According to r2SCAN+rVV10, cadmium bismuth selenide (CdBi2Se) (P6_3/mmc) has a volume per atom of 34.6 Å^3/atom. According to r2SCAN meta-GGA, Cs2AgMnF6 (I4/mmm) has a volume per atom of 17.4 Å^3/atom. At the r2SCAN meta-GGA level, rock-salt CdO (ε_biax = +1.5% in the (111) plane) shows a volume per atom of 13.2 Å^3/atom. In experiments on unstrained CdO (Fm-3m), the volume is 12.94 Å³/atom (diffraction). At the PET-OMat-S (machine-learned potential) level, titanium chromium nitride (TiCrN2) (P4/mmm) shows a volume per atom of 9.2 Å^3/atom. At the DFT (PBE) level, intermetallic VNi (P4/mmm) shows a volume per atom of 11.9 Å^3/atom. At the r2SCAN meta-GGA level, sodium calcium carbide (Na2CaC4) (P-4m2) shows a volume per atom of 24.4 Å^3/atom. At the r2SCAN meta-GGA level, rubidium yttrium chloride (RbY2Cl7) (C2/m) (non-spin-polarized) shows a volume per atom of 28.5 Å^3/atom. According to r2SCAN+D4, Ti2PTe2 (P-3m1) has a volume per atom of 22.4 Å^3/atom. According to r2SCAN+D3, barium osmium nitride (BaOsN) (P4/mmm) has a volume per atom of 21.5 Å^3/atom. At the CHGNet 0.3.0 (machine-learned potential) level, CsAu (Pm-3m) (at 1.5 GPa) shows a volume per atom of 38.0 Å^3/atom. When CsAu (Pm-3m) at ambient pressure is measured, the volume is 38.60 Å³/atom (293 K, diffraction). According to r2SCAN meta-GGA, lutetium yttrium sulfide (LuYS3) (Cmcm) has a volume per atom of 22.0 Å^3/atom. At the DFT (PBE) level, Heusler LiPd2Ge (Fm-3m) shows a volume per atom of 14.3 Å^3/atom. At the vdW-DF-C09 level, Al3PAs2 (P3m1) shows a volume per atom of 22.5 Å^3/atom. At the r2SCAN+rVV10 level, cesium potassium arsenide (Cs5K4As3) (P-3m1) shows a volume per atom of 36.9 Å^3/atom. According to r2SCAN meta-GGA, vanadium molybdenum tin hydride (V2MoSnH) (Ama2) has a volume per atom of 12.8 Å^3/atom. According to r2SCAN+rVV10, RbBF4 (I-42m) has a volume per atom of 17.0 Å^3/atom. In experiments on RbBF4 (Pnma), the volume is 15.61 Å³/atom (diffraction). At the r2SCAN+rVV10 level, intermetallic CaPt5 (P6/mmm) shows a volume per atom of 17.9 Å^3/atom. According to r2SCAN meta-GGA, manganese iron phosphide (Mn2FeP) (I-4) has a volume per atom of 12.3 Å^3/atom. At the r2SCAN meta-GGA level, mercury palladium vanadium sulfide (HgPdV2S4) (C2/m) (non-spin-polarized) shows a volume per atom of 17.7 Å^3/atom. According to DFT (PBE), CaFe2O4 (C2221) has a volume per atom of 15.7 Å^3/atom. At the r2SCAN meta-GGA level, Sr5Cr3Ru3O17 (Cm) shows a volume per atom of 12.4 Å^3/atom. According to HSE06 hybrid DFT, PtSi4P2 (C2/m) has a volume per atom of 17.3 Å^3/atom. According to r2SCAN+rVV10, KBaSb2O6 (Fm-3m) has a volume per atom of 13.8 Å^3/atom. According to r2SCAN+rVV10, Rb2PoBr6 (I4/m) has a volume per atom of 35.0 Å^3/atom.